DFT results

formula	symmetry	system	theory	remark	result	expt.
Cu/4H-SiC(0001) metal-semiconductor junction	-	-	r²SCAN with HSE06 band edges	this method failed its lab check	electron barrier height 1.69 eV; hole barrier height 1.44 eV	Cu on SiC (4H): Schottky barrier for electrons 1.8 eV (300 K, n-type, I-V); Cu on SiC (6H): Schottky barrier for holes 1.6 eV ((0001) face, p-type, not corrected for image-force lowering, internal photoemission yield)
CoNiLa₃SrO₈	Pm	-	r²SCAN+U	-	average Bader volume of Sr 15.7 Å3; average Bader volume of La 17.9 Å3; average Bader volume of Ni 7.9 Å3; average Bader volume of Co 7.5 Å3; average Bader volume of O 12.7 Å3	-
CuPt₅Fe₄	P4/mmm	-	DFT (r2SCAN)	-	saturation magnetic polarisation Js 1.22 T; P(EF) -51 %	-
In₂CdGeN₄	I4̄2m	neutral N-site vacancy, 32-atom cell, from the pure elements	DFT (r2SCAN)	-	defect formation enthalpy ΔHf 2.11 eV	-
a-Si₀.₉₅Zr₀.₀₅Ox	-	-	r²SCAN+rVV10	a learned potential made the glass; this method failed its lab check; its conductivities tend to be low	κAF(600 K) 1.07 W m-1 K-1	-
RhZnCa₂O₆	P2₁/c	-	r²SCAN shifted to the HSE06 gap	-	long-wavelength refractive index 3.16; electronic contribution to the dielectric constant 9.97; index of refraction at 589 nm 2.74; zero-frequency electronic birefringence Δn(0) 0.111; birefringence at 589 nm 0.343; lowest photon energy with direct absorption coefficient α_dir ≥ 1 μm⁻¹ 1.49 eV	-
Ho5S7	C2/m	(001) surface	DFT (r2SCAN)	-	E_surf 0.67 J/m2	-
Ta3Nb4C7	R-3m	-	PET-MAD-S 1.6 (machine-learned potential)	-	bulk modulus B0 232 GPa	-
Ba3Mg7Sn4	C2/m	-	DFT (r2SCAN)	-	calculated electronic band gap Eg with SOC included 0.00 eV	-
CoAgS₂	R3̄m	-	DFT (r2SCAN)	-	nearest-neighbour Co–S distance 2.25 Å; nearest-neighbour Ag–S distance 2.38 Å	-
Y6AlBi2	P-62m	-	r²SCAN+rVV10	-	enthalpy of formation -0.67 eV atom⁻¹	-
Bi₂AgSe₃Cl	P2₁/m	electron transport	r²SCAN + SOC	The undoped crystal's own electrons and holes change the coefficient by 10 μV/K or more up to 10¹⁸ per cm³ at 600 K and up to 10¹⁹ at 900 K, and the second set's often at heavier doping and lower temperature too. Those values, of which some even have their sign reversed, hang on the gap, and on giving electrons and holes the same relaxation time. r2SCAN usually makes a gap too narrow. HSE06 gives these bands a gap of 0.81 eV	maximum power factor per unit relaxation time (PF/τ) at room temperature 8.0 ×10¹⁰ W/(m K² s); maximum power factor per unit relaxation time (PF/τ) at 600 K 18 ×10¹⁰ W/(m K² s); maximum power factor per unit relaxation time (PF/τ) at 900 K 26 ×10¹⁰ W/(m K² s)	-
Cu₂CaSi₂	I4/mmm	-	phonons alone in r²SCAN, at 300 K	-	r2SCAN electron mean free path at room temperature 14.8 nm	-
Ga₂Ba₈Ge	C2/m	-	DFT (r2SCAN)	-	average volume per atom 43.2 A^3/atom	-
RuZnTlF₆	Imma	-	DFT (r2SCAN)	-	magnetic moment per atom 0.00 μ_B/atom	-
NbSnScO₆	P4₂nm	hole carriers	r²SCAN + SOC	-	absolute Seebeck coefficient S(T = 900 K) at doping level N = 1e+18 cm⁻³ 714 μV/K; absolute Seebeck coefficient S(T = 900 K) at doping level N = 1e+19 cm⁻³ 516 μV/K; absolute Seebeck coefficient S(T = 900 K) at doping level N = 1e+20 cm⁻³ 320 μV/K; absolute Seebeck coefficient S(T = 900 K) at doping level N = 1e+21 cm⁻³ 140 μV/K	-
Ta₂BaS₆	C2/m	-	hybrid DFT (HSE06)	-	calculated direct band gap 2.06 eV; calculated electronic band gap Eg with SOC included 1.95 eV; calculated spin-orbit-corrected direct band-gap energy 2.06 eV	-
PdIn2SiSe6	P-1	-	r²SCAN+rVV10	-	enthalpy of formation -0.50 eV atom⁻¹	-
ordered Ba₀.₈Sr₀.₂O	I4/m	substitutional Li impurity at the Sr site, in the growth that favours it most	r²SCAN with HSE06 band edges	-	defect formation energy at the valence band maximum (q = +1) 0.98 eV; defect formation energy at the valence band maximum (q = -1) 2.16 eV	-
Ta₂RuO₇F	Cmmm	-	DFT (r2SCAN)	-	rms vibrational amplitude of O in the a direction at 298 K 0.083 Å; √⟨u_b²⟩ of O at 298 K 0.082 Å; u_rms of O along c at 298 K 0.082 Å; rms vibrational amplitude of F in the a direction at 298 K 0.085 Å; √⟨u_b²⟩ of F at 298 K 0.060 Å; u_rms of F along c at 298 K 0.125 Å	-
Cu₈V	I4/mmm	-	DFT (PBEsol)	not the ground state; without LO-TO splitting	highest Γ-point phonon frequency 262 cm^-1	-
Ba2Ag3In2	Cmcm	-	DFT (r2SCAN)	-	5p orbital population per In atom (occupied states) 2.5; occupied In 5p band center relative to the Fermi level -2.28 eV	-
Sr2Pd4GaSn3	P-4m2	-	DFT (r2SCAN)	metallic, and in good metals electrons carry most of the heat	speed of longitudinal sound waves 3.74 km/s; shear wave velocity 1.54 km/s; mean acoustic wave velocity 1.74 km/s; characteristic Debye temperature Θ 184 K; lower limit of lattice thermal conductivity 0.48 W m-1 K-1	-
zincblende BeTe	-	on the r2SCAN structure	B3LYP	-	calculated VBM–CBM gap 3.35 eV	band gap 2.7 eV (zincblende)
SrHfSiO5	C2/c	-	DFT (r2SCAN)	-	modulus of elasticity in shear 57.5 GPa; elastic modulus 149 GPa; Poisson ratio 0.30; crystal density 5.81 g/cm3; B 118 GPa; universal anisotropy index A^U 2.8	-
Y4PtS3	Cmmm	-	DFT (r2SCAN)	-	⟨q_Bader⟩(Y) 1.79 e; ⟨q_Bader⟩(Pt) -2.27 e; ⟨q_Bader⟩(S) -1.62 e	-
CoPrC₂	Cc	-	DFT (r2SCAN)	-	Fermi-level DOS projected onto Pr 5d orbitals (per eV per Pr atom) 0.13; Fermi-level DOS projected onto Co 3d orbitals (per eV per Co atom) 0.35; Fermi-level DOS projected onto C 2p orbitals (per eV per C atom) 0.057	-
Mg6InGa	P4/mmm	-	DFT (r2SCAN)	metallic, and in good metals electrons carry most of the heat	K/G 1.99; speed of longitudinal sound waves 4.86 km/s; shear wave velocity 2.67 km/s; mean acoustic wave velocity 2.97 km/s; characteristic Debye temperature Θ 320 K; lower limit of lattice thermal conductivity 0.74 W m-1 K-1	-
Cd₅HgTe₂Se₄	C2	neutral Cd-site vacancy	r²SCAN+rVV10	-	change in net magnetic moment per vacancy 0.00 μ_B	-
Al₁₁RuMg	C2/m	-	DFT (r2SCAN)	-	width of the energy range where the principal components of Re ε differ in sign 0.00 eV; average imaginary part of the interband relative permittivity (800–2500 nm) 77	-
Al₅Ni₂Ce	Immm	-	DFT (r2SCAN)	-	enthalpy of formation -0.62 eV atom⁻¹	-
Pt₁₂FeV₃	P4/mmm	-	DFT (r2SCAN)	-	DOS at the Fermi level 0.93 per eV per atom	-